InAl4N5 [R-3m, No. 166] by r2SCAN+rVV10 (remark: doubtful: it includes the strain energy of another functional's geometry) → heat of formation -1.2 eV/atom
a-SiO2–Y2O3–CaO (67.1 mol% SiO2, 22 mol% Y2O3, 11 mol% CaO) by r2SCAN+rVV10 (remark: a learned potential made the glass) → minimum thermal conductivity at 300 K (Cahill-Pohl model) 0.98 W m⁻¹ K⁻¹, high-temperature k_min from the Cahill model 1.1 W m⁻¹ K⁻¹, P-wave velocity V_P 5.50 km s⁻¹, v_T 2.94 km s⁻¹
trigonal MgCl2(0001) on rhombohedral B6P(10-11), lattice match 3 by r2SCAN+rVV10 with HSE06 band edges → ΔE_v (film relative to the substrate) -1.73 eV, ΔE_c (film relative to the substrate) 2.07 eV
RbFe2S3 [Cmcm], at 300 K by DFT-r2SCAN → 100 × F_cubic/F_harmonic at classical thermal displacements 21, percentage contribution of four-phonon processes to the scattering of heat-carrying phonons 20, tunnelling contribution as a percentage of thermal conductivity 9
CaZnOS [P63mc, No. 186] by DFT-HSE06 → calculated band-gap energy 4.0 eV [lab value: band gap = 3.7 eV (hexagonal)]
Ge3N4 [Pmn21, No. 31] by DFT-r2SCAN → volume per atom 12 Å³ per atom
Ba–Ga2AsSb(001) interface by DFT-r2SCAN → interfacial energy -1.84 J m⁻²
C10H20Cl2CuN4O10 [P-1, No. 2] by DFT-HSE06 → largest sphere-integrated Cu moment magnitude 0.75 μ_B
Na2Te2O5 [C2/c, No. 15], Sb_Te defect, Wyckoff site 8f, x = 0.19, y = 0.41, z = 0.45 by DD-RSH-CAM → (+1/0) thermodynamic transition level above the valence band edge 1.83 eV, donor ionization energy (+1/0) 3.56 eV, acceptor ionization energy (0/−1) 1.93 eV, (0/−1) thermodynamic transition level below the conduction band edge 3.47 eV
Ca2GaRhO5 [Cmc21, No. 36] by DFT-r2SCAN (remark: signs depend on the cell's orientation) → r33 Pockels coefficient 1.06 pm/V, r42 Pockels coefficient -0.79 pm/V, r51 Pockels coefficient 0.44 pm/V, r13 Pockels coefficient 0.37 pm/V, r23 Pockels coefficient -0.28 pm/V
Co5Ni [P4/mmm, No. 123], fixed Rh5Ni cell by PBEsol+SOC → average DOS within approximately ±0.2 eV of the Fermi level 1.407 states/eV per atom, highest spin magnetic moment among all atomic sites 1.838 μ_B, maximum absolute site-resolved orbital moment m_orb 0.109 μ_B
Sr2CrO4 [Pnma, No. 62] by DFT-HSE06 → calculated E_g (direct) 3.08 eV [lab value: Sr2CrO4 (I4/mmm): band gap = 0.3 eV (film, in-plane optical conductivity)]
CSi7 [Amm2, No. 38] by DFT-r2SCAN → volume per atom 17 Å³ per atom
BiRh2Te2 [P63/mmc, No. 194] by r2SCAN+rVV10 → average volume of bismuth atoms by Bader partitioning 21.8 Å^3, average volume of rhodium atoms by Bader partitioning 18.3 Å^3, average volume of tellurium atoms by Bader partitioning 28.1 Å^3
Ca2RuO4 [Pbca, No. 61] by r2SCAN shifted to the HSE06 gap → static refractive index n(0) 2.39, electronic part of the relative permittivity (ε_el) 5.72, index of refraction at 589 nm 3.26, Δn (long-wavelength limit) 0.247, birefringence (λ = 589 nm) 1.202, threshold energy for direct absorption of 1 per micrometer 2.09 eV
V5Ge [P42/mmc, No. 131] by DFT-r2SCAN → shear modulus 88 GPa, Young's modulus 230 GPa
Ca2YSbO6 [R-3], at 300 K by DFT-r2SCAN → κ_lat 4.1 W m⁻¹ K⁻¹, isotope-pure lattice thermal conductivity (LTC) 4.1 W m⁻¹ K⁻¹, κ_lat (grain size 100 nm) 3.0 W m⁻¹ K⁻¹, phonon thermal diffusivity 1.7 mm²/s, C_V 2.45 MJ/(m³ K), heat-capacity-weighted anharmonic phonon linewidth as a percentage of frequency 3.8
K3As [P63/mmc, No. 194] by HSE06+D3 → calculated band-gap energy 0.8 eV
LiYbPb [P-6m2, No. 187] by DFT-r2SCAN → calculated band-gap energy 0.0 eV
NaYMnWO6 [P21, No. 4] by r2SCAN+U → effective mass of holes at an angle of 3° to [10−1] 8.8 m_0, hole eff. mass (b direction) 9.6 m_0
Fe2(C2O4)(HPO4)2·4H2O [P21/c, No. 14] by r2SCAN+U+rVV10 → electric field gradient V_zz at Fe -1.22 ×10²¹ V/m², η of the EFG at Fe 0.34, electric field gradient V_zz at C 3.72 ×10²¹ V/m², η of the EFG at C 0.36, electric field gradient V_zz at P 2.02 ×10²¹ V/m², η of the EFG at P 0.88
MgZr3C [Pm-3m, No. 221] by DFT-PBEsol → direction-averaged Drude plasma frequency 3.866 eV, ρ_0λ averaged over transport directions 14.76 10⁻¹⁶ Ω m², ν_H 0.225, isotropic aggregate V_P 6.646 km s⁻¹, transverse elastic wave velocity in the polycrystal 3.961 km s⁻¹, Debye temperature Θ_D from the average sound velocity 490.1 K
Pb3HgSnTe5 [R3m, No. 160] by DFT-PBEsol → minimum optical phonon frequency ω_min at the Γ point (imaginary modes negative) 30.51 cm^-1
TaIrCo4 [F-43m, No. 216], neutral V_Ir defect, periodic cell with 24 atoms by PBEsol+DMFT → maximum PM-phase persistent d-shell moment 0.566 μ_B, largest instantaneous d-shell magnetic moment 1.544 μ_B